tetragonal BaFMgP [No. 129], n-type conduction; r2SCAN + SOC; highest power factor over relaxation time (with a coefficient of at least 100 microvolt per K, 900 K): 16 ×10¹⁰ W/(m K² s)
La2Mg4NiRh [Amm2]; r²SCAN; states at the Fermi level per eV per atom of its element (La 5d): 1.08; states at the Fermi level per eV per atom of its element (La 4f): 0.11; states at the Fermi level per eV per atom of its element (Ni 3d): 0.40; states at the Fermi level per eV per atom of its element (Rh 4d): 0.34
trigonal AlCoCu9Ni [No. 156]; BLYP (remark: doubtful: it includes the strain energy of another functional's geometry); energy of formation: 0.06 eV/atom
TmPt2Si2 [I4/mmm]; r²SCAN (remark: elastically unstable); elastic constant (C11): 214 GPa; elastic constant (C12): 89.1 GPa; elastic constant (C13): 157 GPa; elastic constant (C33): 272 GPa; elastic constant (C44): 67.9 GPa; elastic constant (C66): -22.2 GPa
triclinic ScSe2 [No. 2]; r2SCAN+rVV10 shifted to the HSE06 gap; calculated onset above band gap: 0.67 eV; onset of direct absorption at 10 per μm: 2.37 eV; direct absorption at 589 nm: 0.00 per μm; efficiency of an ideal solar cell 0.5 μm thick by direct absorption: 10.7 %
TlTeF5 [Pnma]; r2SCAN+rVV10 and r2SCAN; electron Frohlich coupling: 7.18; hole Frohlich coupling: 9.96; mean longitudinal polar phonon: 29 meV
monoclinic vanadium(V) oxide (V2O5) [No. 5]; r2SCAN+rVV10; volume: 13.2 Å³/atom; vs experiment: V2O5 (Pmmn): volume = 12.80 Å³/atom (292 K, diffraction)
tetragonal AgAl2Y5 [No. 140]; r²SCAN; field gradient Vzz (Ag): -2.50 ×10²¹ V/m²; field gradient's asymmetry (Ag): 0.00; field gradient Vzz (Al): 0.71 ×10²¹ V/m²; field gradient's asymmetry (Al): 0.85; quadrupole coupling size (Al): 2.50 MHz; highest NQR line (Al): 0.678 MHz